{"formula": "GePbS4Sn2", "sg": "No. 160", "xc": "DFT-HSE06", "calculated smallest direct band-gap energy Eg,dir [eV]": 0.55}
{"formula": "BrCl5Cs2Sb", "sg": "No. 123", "xc": "HSEsol", "atomic volume [Å3/atom]": 32.5}
{"formula": "BeI4Na2", "sg": "No. 4", "xc": "r²SCAN+rVV10", "atomic volume [Å3/atom]": 32.8}
{"formula": "Co2CrO6", "sg": "No. 12", "case": "compare: mixture", "xc": "RPBE against the same mixture", "RPBE energy relative to the mixture of competing phases [meV atom⁻¹]": -19}
{"formula": "epsilon-TiH2", "sg": "I4/mmm", "case": "at 7.5 GPa", "experimental value": "TiH2 (I4/mmm) at ambient pressure: volume 7.25 Å³/atom (diffraction)", "xc": "CHGNet 0.3.0 (machine-learned potential)", "remark": "doubtful: it relaxed to a cell whose proportions differ from the given one's by over 8%", "atomic volume [Å3/atom]": 6.9}
{"formula": "BaPbFe2O5", "sg": "C2", "xc": "DFT-r2SCAN", "E_form [eV per atom]": -1.88}
{"formula": "LaO6RbTc2", "sg": "No. 51", "xc": "DFT-r2SCAN", "atomic volume [Å3/atom]": 12.6}
{"formula": "BrHfLu2N3", "sg": "No. 166", "xc": "DFT-HSE06", "calculated E_gap [eV]": 2.61}
{"formula": "Mn4P2Se", "sg": "Pmmn", "xc": "DFT-r2SCAN", "E_form [eV per atom]": -0.62}
{"formula": "BaAs2", "sg": "P21/c", "xc": "r²SCAN+rVV10 with independent particles and HSE06's gap, where absorption reaches 1 per μm", "remark": "by direct transitions alone, 0.40 eV above the indirect gap", "photon energy at which the absorption coefficient reaches 1 μm⁻¹ [eV]": 1.31}
{"formula": "Ta3W2", "sg": "I4/mmm", "xc": "DFT-r2SCAN", "D_calc [g/cm³]": 17.71, "signed distance to the hull of all other phases (positive above) [meV atom⁻¹]": 4, "total density of states (TDOS) at EF [per eV per atom]": 0.87}
{"formula": "L1₁-ordered CuPt", "xc": "DFT-PBEsol", "lowest zone-center optical phonon frequency (negative if imaginary) [cm⁻¹]": 116.4, "basal-plane resistivity due to electron-phonon scattering at 300 K [μΩ-cm]": 2.710, "e-ph resistivity at 300 K (I ∥ c) [μΩ-cm]": 4.879, "electron-phonon coupling constant λ": 0.143, "electron mean free path at 300 K [nm]": 28.50}